Computed values

We ran PBEsol on BaVAs2O8 (space group C2/m) (biaxial ε_∥ = +0.5%, (001) plane) and found that its atomic volume is 14 A^3/atom. Measurements on unstrained BaVAs2O8 (P21/c) find a volume of 13.99 Å³/atom (diffraction).

We ran r²SCAN on YRhGe (space group Pnma) and found that its atomic volume is 19 A^3/atom.

When Zr3S4Te2 (space group C2/m) is calculated with r²SCAN+D3(BJ), the atomic volume is 27 A^3/atom.

We ran r²SCAN on CsSrBiBr6 (space group P-31c) and found that its atomic volume is 45 A^3/atom.

We ran PBEsol on InGa5BSb7 (space group R3m) and found that its atomic volume is 28 A^3/atom.

We ran r²SCAN+rVV10 on BiScTe3 (space group P2/c) and found that its atomic volume is 33 A^3/atom.

When Si7C (space group Amm2) is calculated with r²SCAN, the atomic volume is 17 A^3/atom.

When a substitutionally disordered alloy of CaSr3IrO6 (space group R-3c) is calculated with r²SCAN, the atomic volume is 14 A^3/atom.

We ran r²SCAN on Cd2OSe (space group Cmc2_1) and found that its atomic volume is 20 A^3/atom.

We ran PET-OMAD-S (machine-learned potential) on ZrVCu2Ge4 (space group P4mm) and found that its atomic volume is 15 A^3/atom.

We ran r²SCAN on Mg2AgAu4In (space group R-3m) and found that its atomic volume is 18 A^3/atom.

When magnetoplumbite-type SrAl12O19 is calculated with r²SCAN, the atomic volume is 9 A^3/atom.

When B27-TiB is calculated with vdW-DF3-opt2, the atomic volume is 10 A^3/atom. Experiment gives TiB (Pnma) a volume of 10.67 Å³/atom (diffraction).

When La5Ni5Zn2 (space group C2/m) is calculated with r²SCAN, the atomic volume is 22 A^3/atom.

We ran r²SCAN on Ta2Se3 (space group P21/m) (-3% biaxial strain in the (001) plane) and found that its atomic volume is 20 A^3/atom.

When MnIn (space group P4/mmm) is calculated with HSE06, the atomic volume is 20 A^3/atom.